First-principles data

DFT-LDA predicts that AsLiSn [R-3m, No. 166] has a minimum optical phonon frequency ω_min at the Γ point (imaginary modes negative) of 62.18 cm⁻¹. r2SCAN meta-GGA gives CeLa2Pt3Sn3 [Amm2, No. 38] a plasma frequency of 2.03 eV, an RMS Fermi velocity of 3.71 ×10⁵ m/s, a minimum plasma frequency of 1.60 eV and a maximum Drude plasma frequency of 2.66 eV. r2SCAN meta-GGA gives Co6CrV [P-6m2, No. 187] a C11 of 363 GPa, a C12 of 135 GPa, a C13 of 69.6 GPa, a C33 of 359 GPa and a C44 of 108 GPa. As measured, AuCsI4O12 (C2) has a band gap of 2.6 eV. HSE06 hybrid DFT predicts that AuCsI4O12 [C2, No. 5] has a calculated band gap of 3.71 eV. r2SCAN meta-GGA gives S 2p in orthorhombic silicon(IV) sulfide (reference: 2H-TaS2, in space group 194) an E_B referred to the valence-band maximum (VBM) of 161.46 eV, a BE shift of 0.65 eV, an initial-state shift of -0.62 eV and a core-hole screening contribution to the binding energy shift of 1.27 eV. r2SCAN+U gives FeNbNi2O6 [R3, No. 146] (at 600 K) a phonon frequency below which 50% of the heat is carried for a grain size of 100 nm of 93 cm⁻¹ and a phonon frequency below which 90% of the heat is carried for a grain size of 100 nm of 211 cm⁻¹. HSE06 hybrid DFT gives scandium incorporated on the magnesium sublattice (ScMg) in Mg2O8Pt3 [C2/m, No. 12] a trap level E_t − E_v (0/+) of 1.99 eV, a trap depth E_c − E_t (0/+) of 1.05 eV, a trap level E_t − E_v (−/0) of 2.25 eV and a trap depth E_c − E_t (−/0) of 0.79 eV. r2SCAN meta-GGA gives In2Ir3Ta [P4/mmm, No. 123] a ρλ figure of merit along the worst transport axis of 10.5 ×10⁻¹⁶ Ω m². r2SCAN meta-GGA gives CuLa2S5Sc [Cmc2_1, No. 36] a hole mass along the a-axis of 0.40 m_e, a hole effective mass along c of 1.2 m_e and a hole effective mass along b of 3.3 m_e. HSE06 hybrid DFT predicts that Dy2O6Rb3Tm [C2/m, No. 12] (remark: 4f levels left out) has a calculated E_g (direct) of 5.20 eV. PBEsol+DMFT predicts that CoGeRuZr [P4/nmm, No. 129] has a maximum PM-phase persistent d-shell moment of 0.335 μ_B, a highest instantaneous on-site magnetic moment of the d electrons of 1.452 μ_B and a mass enhancement m*/m of 1.494. r2SCAN meta-GGA gives Cr3Ta4 [P6/mmm, No. 191] a Ta 5d PDOS at E_F (states/eV/Ta atom) of 0.55 and a Cr 3d PDOS at E_F (states/eV/Cr atom) of 0.74. r2SCAN meta-GGA predicts that Nb5Rh [Cmmm, No. 65] has a bare conduction-electron plasma energy E_p of 5.38 eV, a lowest of the three principal unscreened plasma energies of 4.53 eV, a first (lowest) plasmon energy of 10.95 eV, a −ε_1/ε_2 at 633 nm of 0.35, a solar absorptivity of the opaque material of 31 % and a visible light transmission (VLT) through a 10 nm film of 13 %. r2SCAN meta-GGA gives DyLi3Pm2Se6 [C2/m, No. 12] (remark: 4f levels left out) an energy above the convex hull of 2 meV atom⁻¹ and a density of 5.44 g/cm^3. r2SCAN+rVV10 gives As2CrCuS6 [C2/c, No. 15] a bulk modulus K of 34 GPa. r2SCAN meta-GGA predicts that Ag4AsCuGa [P4/mmm, No. 123] has a density of states within about 0.2 eV of the Fermi energy of 0.326 states/eV per atom. r2SCAN shifted to the HSE06 gap gives Ca2EuRuO6 [Pc] a long-wavelength limit of the optical refractive index n_∞ of 2.26, a high-frequency dielectric constant of 5.10, a refractive index at 589 nm of 2.52, an optical anisotropy Δn in the long-wavelength limit of 0.075, a birefringence at a wavelength of 589 nm of 0.159 and a direct absorption onset at α = 1 μm⁻¹ of 2.50 eV. r2SCAN meta-GGA predicts that LaCo2SiC [Cmcm] has a centroid of the occupied Si 3p PDOS (E_F = 0) of -3.30 eV, a number of 2p electrons per carbon atom in filled states of 3.1 and a centroid of the occupied C 2p PDOS (E_F = 0) of -3.84 eV. r2SCAN with HSE06 band edges gives samarium incorporated on the barium sublattice (SmBa) in scheelite-type barium tungsten oxide (remark: further charges may be stable; 4f levels left out) a trap level E_t − E_v (0/+) of 4.86 eV and a trap depth E_c − E_t (0/+) of 1.46 eV. r2SCAN meta-GGA gives O4Y2 [P-3m1, No. 164] a net magnetization of 0.00 Bohr magnetons per atom. r2SCAN+rVV10 predicts that Ag2CdSeSiTe3 [Cm, No. 8] has a bulk modulus of 46.1 GPa. r2SCAN+rVV10 gives F5H4N3O2S [P2_1/m, No. 11] a CBM effective mass of 3.70 m_e. r2SCAN meta-GGA predicts that ScTi2Zn2 [C2/m] has a Sc 3d PDOS at E_F (states/eV/Sc atom) of 0.54, a Ti 3d PDOS at E_F (states/eV/Ti atom) of 0.69 and a Zn 3d PDOS at E_F (states/eV/Zn atom) of 0.010. r2SCAN meta-GGA gives ZrNi9Sn2 [P4/mmm] an avg. Bader charge (Zr) of 1.57 e, an avg. Bader charge (Ni) of -0.30 e and an avg. Bader charge (Sn) of 0.56 e.